* skutterudite IrSb₃: SCAN formation energy -0.43 eV atom⁻¹; vs measured: formation enthalpy = -182 kJ/mol (powder, high-temperature direct synthesis calorimetry)
* tetragonal Hf₁₀CuSb₅ in No. 97: r²SCAN electric field gradient (EFG) Vzz at copper nuclei 3.75 ×10²¹ V/m², Cu-site field-gradient asymmetry parameter 0.00, abs(CQ) for Cu 19.9 MHz, highest Cu NQR frequency 9.96 MHz
* orthorhombic BeZnTeSe in No. 26: PBEsol+D3(BJ) (remark: doubtful: it includes the strain energy of another functional's geometry) formation energy -0.43 eV atom⁻¹
* monoclinic Ga₄As₃Bi in No. 5, Zn substituting for Ga (next to 2 As and 2 Bi), substitution level 1/24: r²SCAN lattice parameter a 8.289 Å, b 11.80 Å, unit-cell edge length c 4.069 Å, average distance from the dopant site to its 4 nearest neighbors 2.529 Å, per-atom volume change ΔV/V0 -0.370 %
* tetragonal BeGaAlSiN₄ in No. 82: r²SCAN modulus of rigidity 148 GPa, Young's modulus E 363 GPa
* La8ZnSi2 in C2/m: r²SCAN resistivity–mean free path product along the worst axis 28.6 ×10⁻¹⁶ Ω m², charge-current spin polarization Pj 2 %
* tetragonal MoRu₃Al₂ in No. 123: SevenNet-l3i5 (machine-learned potential) volume 14.3 Å³ per atom
* Fm-3m LaMg3(111) on P42/mnm MgF2(101), fit 2: r²SCAN+rVV10 minimum distance across the interface d_min 2.50 Å, dipole-induced potential shift at the interface -0.176 eV
* tetragonal LaAu₂Li₂ in No. 139, (001) biaxial strain, ε = -0.8%: AM05 DOS within ~0.2 eV of EF 0.469 states/eV per atom, total energy per atom referenced to zero strain 0.721 meV/atom, average in-plane normal stress (+ tensile, − compressive) -0.725 GPa
* Ca2SnO4 in Pbam: r²SCAN net magnetization 0.00 μ_B/atom
* Nb2V4C3P3 in C2/c: r²SCAN resistivity–mean free path product along the worst axis 16.1 ×10⁻¹⁶ Ω m²
* triclinic Tl₂CrUCl₈ in No. 2: r²SCAN+U+rVV10 number of electrons in occupied 5f states per U atom 2.8, uranium 5f band centre (filled states only, valence band top at zero) -0.97 eV, number of electrons in occupied 3p states per Cl atom 5.4, chlorine 3p band centre (filled states only, valence band top at zero) -3.23 eV
* tetragonal Sc₄In₂O in No. 139, (001)-oriented surface, 15.1-Å-thick slab: r²SCAN work function φ 3.56 eV
* tetragonal CaCuPtSi₂ in No. 119, (001) biaxial strain, ε = +2.4%: LDA DOS within ~0.2 eV of EF 0.437 states/eV per atom
* ZnNiVO4 in C2221: r²SCAN+U formation energy -1.93 eV atom⁻¹
* monoclinic LaCuS₂ in No. 14, p-type conduction: r²SCAN + SOC (S²σ/τ)_max at room temperature 4.9 ×10¹⁰ W/(m K² s), (S²σ/τ)_max at T = 600 K 15 ×10¹⁰ W/(m K² s), (S²σ/τ)_max at T = 900 K 23 ×10¹⁰ W/(m K² s)
* Ba₀.₅Pb₀.₅HfO₃/Sr₀.₅Pb₀.₅Hf₀.₇₅Sn₀.₂₅O₃ heterostructure grown on Sr₀.₅Pb₀.₅Hf₀.₇₅Sn₀.₂₅O₃(001): a dielectric-dependent hybrid + SOC (remark: this method failed a lab check: barrier for electrons) conduction band offset (Sr₀.₅Pb₀.₅Hf₀.₇₅Sn₀.₂₅O₃ relative to Ba₀.₅Pb₀.₅HfO₃) 0.178 eV
* monoclinic TlAlGeS₃ in No. 11, Si substituting for Al: r²SCAN with HSE06 band edges unpaired-spin count for q = +1 0.00, unpaired-spin count for q = 0 1, unpaired-spin count for q = -1 0.00
* Cr(110) on Ti-ended PbTiO3(100) (tetragonal perovskite structure): r²SCAN+rVV10 (remark: this method failed a lab check: a work of adhesion's change between two substrates) W_sep 1.91 J m-2, Wad (capped at 2γ_metal) 1.91 J m-2, wetting angle θ 113 °
* CdI2 on HfSe2: r²SCAN+rVV10 with HSE06 band edges conduction band offset (CdI₂ relative to HfSe₂) 1.186 eV
* chalcopyrite CuBSe₂, B 1s XPS peak, reference: ZrB2, in space group 191: r²SCAN EB measured from E_VBM 189.95 eV, core-level shift 2.05 eV, core-level binding energy shift due to initial-state effects 2.14 eV, final-state relaxation component of ΔBE -0.09 eV
* Ru₂Si in contact with Si(001), with P segregation: r²SCAN interface energy -0.18 J m-2
* hexagonal FeCoSi in No. 189: r²SCAN Fe 3d partial density of states at the Fermi level per eV per Fe atom 0.49, Co 3d partial density of states at the Fermi level per eV per Co atom 0.37, Si 3p partial density of states at the Fermi level per eV per Si atom 0.11
* Pb2(SO4)F2 in C2/c, N on O's site, site 8f at 0.09 0.36 0.29, in the growth that favours it most: r²SCAN with HSE06 band edges defect formation energy with EF halfway between the VBM and CBM 2.40 eV
* I4₁/amd TiO₂(101) with a R3̄m RbErO₂(101̄4) overlayer: r²SCAN+rVV10 W_sep 0.875 J m-2, minimum distance across the interface d_min 1.77 Å, dipole-induced potential shift at the interface -2.08 eV
* CsTlSnCl6 in P312: r²SCAN+rVV10 E(VB) − E(VB−1) 0.52 eV
* tetragonal Ni₂IrInB in No. 123: r²SCAN N(EF) including spin-orbit coupling 0.43 per eV per atom
* orthorhombic Mg₆NbO₈ in No. 67, gap: G0W0: the Bethe-Salpeter equation (on r²SCAN's bands) lowest singlet exciton binding energy from the Bethe–Salpeter equation 1.550 eV, energy of the first non-dark singlet exciton relative to the lowest singlet 1550 meV, ΔEST 446.9 meV
* tetragonal SrCu₃Ge in No. 129: r²SCAN reflectivity at 450 nm 53 %, reflectivity at 550 nm 62 %, reflectivity at 633 nm 64 %, reflectivity at 650 nm 63 %
* Al4SiO8 in C2/m, (20-1) surface, ending in O over Al: r²SCAN position of filled surface states above the valence band edge 0.99 eV, half the trace of the surface stress tensor (tensile positive) 1.3 N/m
* NiMn2O8 in P-3: r²SCAN+U+rVV10 vibrational Helmholtz free energy at 50 K 80 meV/atom, vibrational Helmholtz free energy at 100 K 78 meV/atom, vibrational Helmholtz free energy at 200 K 68 meV/atom, vibrational Helmholtz free energy at 298 K 51 meV/atom, vibrational Helmholtz free energy at 600 K -33 meV/atom, vibrational Helmholtz free energy at 1000 K -198 meV/atom
* hexagonal GdPdZn in No. 189, (112̄1)-oriented surface, PdZn termination above Gd and, on the other side, 2 Pd termination above 2 Gd: r²SCAN average surface energy 1.13 J m-2, isotropic part of the mean tensile surface stress 0.8 N/m